* AgSe2O5 (#60): r²SCAN electron DOS effective mass 6.7 m_e, conduction band effective density of states Nc at room temperature 4.4e+20 cm^-3, spacing of the two lowest conduction bands in the spin channel of the CBM 0.00 eV, hole effective mass 2.7 m_e, effective hole mass for density of states calculations 4.3 m_e, effective DOS Nv (T = 300 K) 2.2e+20 cm^-3
* Np3CoRb2O12 (#1): r2SCAN+U distance to the convex hull 73 meV per atom, density 6.02 g/cm^3
* C15 HfCo2 (Fd-3m): GGA-PBE atomic volume 13.6 Å³ per atom [experiment: volume = 13.68 Å³/atom (diffraction)]
* LiBaAgGeS4 (I-4): HSE calculated smallest direct gap 2.55 eV, calculated Eg^SOC 2.55 eV
* In2Ni4Rh2BC (#139): optB86b-vdW calculated energy band gap 0.00 eV
* monoclinic hafnium oxide (#14), substitutional Ca on the Hf site next to the Li interstitial (Ca_{Hf}–Li_{i}): HSE binding energy of the complex ((Ca_{Hf}-Li_{i})⁻¹ from Ca_{Hf}⁻² + Li_{i}⁺¹, positive if bound) 0.77 eV
* Al2Si2O9H4 (#9): r2SCAN+rVV10 modulus of rigidity 25.1 GPa, tensile modulus 65.8 GPa, Poisson ratio (ν) 0.31, density 2.65 g/cm^3, bulk modulus under hydrostatic loading 54.3 GPa, universal anisotropy index A^U 12 [experiment: density = 2.6 g/cm³ (nacrite); Al2Si2O9H4 (kaolinite, P1): shear modulus = 19.7 GPa, Young's modulus = 51.97 GPa, Poisson's ratio = 0.319, bulk modulus = 47.9 GPa]
* UBiBaKO7 (#40): r²SCAN κ_lat along the a axis at room temperature from the phonon Boltzmann equation in r2SCAN 2.61 W/(m K), lattice thermal conductivity along the b axis at room temperature (BTE, r2SCAN) 3.04 W/(m K), lattice thermal conductivity along [001] at room temperature obtained by solving the BTE with r2SCAN force constants 1.91 W/(m K), phonon mean-free-path at a normalised accumulated thermal conductivity of 0.5 at room temperature (Peierls–Boltzmann equation, r²SCAN) 41.6 nm, κL (avg., isotopically pure, 300 K, r2SCAN-BTE) 2.52 W/(m K), four-phonon scattering rate of heat-carrying phonons normalized to their total rate at room temperature (Boltzmann equation, r2SCAN functional) 7.3 %